{"formula": "KMgP", "sg": "P4/nmm", "xc": "r2SCAN+rVV10", "remark": "without LO-TO splitting", "maximum zone-center phonon frequency (no LO-TO splitting) [cm⁻¹]": 349}
{"formula": "MoB", "sg": "I41/amd", "xc": "PBEsol", "compression modulus [GPa]": 329, "experimental value": "bulk modulus = 311 GPa (powder, angle-dispersive X-ray diffraction in a diamond anvil cell)"}
{"formula": "CuGaO2", "sg": "Pna21", "xc": "r2SCAN+rVV10", "density ρ [g/cm^3]": 5.87, "formation energy with respect to competing phases [meV/atom]": 186, "cohesive energy per atom [eV per atom]": 4.58, "experimental value": "CuGaO2 (R-3m): density = 6.034 g/cm³ (X-ray)"}
{"formula": "HfZr3N4", "sg": "P4/mmm", "xc": "PBE", "E_f [eV per atom]": -1.76}
{"formula": "In₂MoS₂", "sg": "P-6m2", "xc": "r2SCAN+rVV10", "ħω_p (largest principal component) [eV]": 6.19, "difference between the maximum and minimum plasma frequencies [eV]": 5.70}
{"formula": "Sc₂IrPd", "sg": "Fm-3m", "xc": "PBE", "density ρ [g/cm^3]": 9.24, "formation energy with respect to competing phases [meV/atom]": -26, "cohesive energy per atom [eV per atom]": 5.81, "density of states at the Fermi level [per eV per atom]": 0.51}
{"formula": "NbAl", "sg": "I4₁/amd", "xc": "PET-OMAD-S (machine-learned potential)", "VRH shear modulus G [GPa]": 56.47, "Hill Young's modulus E_H [GPa]": 148.6, "elastic stiffness constant C11 [GPa]": 185.6, "elastic stiffness constant C12 [GPa]": 145.9, "elastic stiffness constant C13 [GPa]": 71.23, "elastic stiffness constant C33 [GPa]": 261.7}
{"formula": "KH₂PO₃S", "sg": "Cm", "case": "under biaxial strain of +0.5% in the (010) plane", "xc": "LDA", "computed minimum direct band gap [eV]": 4.450}
{"formula": "LaTiO2N", "sg": "P-3m1", "xc": "r²SCAN", "average volume per atom [Å³ per atom]": 12.3}
{"formula": "KLiSe", "sg": "P6₃/mmc", "xc": "r2SCAN+rVV10", "frequency of the lowest-lying optical mode [cm⁻¹]": 73, "highest zone-centre vibrational frequency including the LO shift [cm⁻¹]": 410, "summed width of the hyperbolic frequency windows [cm⁻¹]": 91}
{"formula": "MgZr₂N₃", "sg": "C2/c", "xc": "r²SCAN", "average volume per atom [Å³ per atom]": 11.6}
{"formula": "SiGe", "sg": "Iba2", "case": "+3.6% biaxial strain in the (001) plane", "xc": "GFN1-xTB (tight binding)", "mean density of states in a window of roughly ±0.2 eV centred on E_F [states/eV per atom]": 0.068, "energy relative to the unstrained structure [meV/atom]": 22.26, "average in-plane normal stress (+ tensile, − compressive) [GPa]": 4.106}
{"formula": "GaAl₂P₃", "sg": "I-4m2", "xc": "PET-MAD-S 1.6 (machine-learned potential)", "E_f [eV per atom]": -0.66}
{"formula": "ScPt2Al4", "sg": "P4/mmm", "xc": "PBE", "density ρ [g/cm^3]": 7.73, "cohesive energy per atom [eV per atom]": 5.05, "density of states at the Fermi level [per eV per atom]": 0.20}
{"formula": "LiRh₂Ge", "sg": "Fm-3m", "xc": "PBEsol", "ρ(300 K) [μΩ-cm]": 3.4}
{"formula": "LaNiC₂", "sg": "Amm2", "xc": "PBEsol", "ρ(300 K) [μΩ-cm]": 74.4}
{"formula": "ordered Bi₂Te₀.₅Se₂.₅", "sg": "Pm", "xc": "HSE06", "computed minimum direct band gap [eV]": 0.63}
{"formula": "LiMnCl₃", "sg": "P6₃22", "xc": "r2SCAN+U", "average volume per atom [Å³ per atom]": 19.8}
{"formula": "AlN", "case": "under biaxial strain of -2% in the (0001) plane", "xc": "PBE", "average volume per atom [Å³ per atom]": 10.3, "experimental value": "unstrained AlN (P63mc): volume = 10.43 Å³/atom (diffraction)"}
{"formula": "CsNbB₂O₆", "sg": "Pmn2₁", "xc": "HSE06", "computed minimum direct band gap [eV]": 5.02}
{"formula": "ScInGaN₃", "sg": "P3m1", "case": "under biaxial strain of +0.75% in the (0001) plane", "xc": "r²SCAN", "computed minimum direct band gap [eV]": 2.269}
{"formula": "Ti₂FeP₂", "sg": "I-42d", "xc": "PBE", "density ρ [g/cm^3]": 4.81, "formation energy with respect to competing phases [meV/atom]": 201, "cohesive energy per atom [eV per atom]": 5.42, "density of states at the Fermi level [per eV per atom]": 0.28}
{"formula": "ZnS₃", "sg": "P-42₁m", "case": "neutral vacancy on the Zn sublattice (V_Zn), in the zinc-rich limit", "xc": "r²SCAN", "formation enthalpy [eV]": 2.88}
{"formula": "half-Heusler TiPtGe", "sg": "F-43m", "case": "Ir substituting for Pt, 1 in 8", "xc": "PBE", "computed widest band gap in the vicinity of the Fermi level [eV]": 0.821, "computed energy separation between the highest filled and lowest empty states [eV]": 0.000}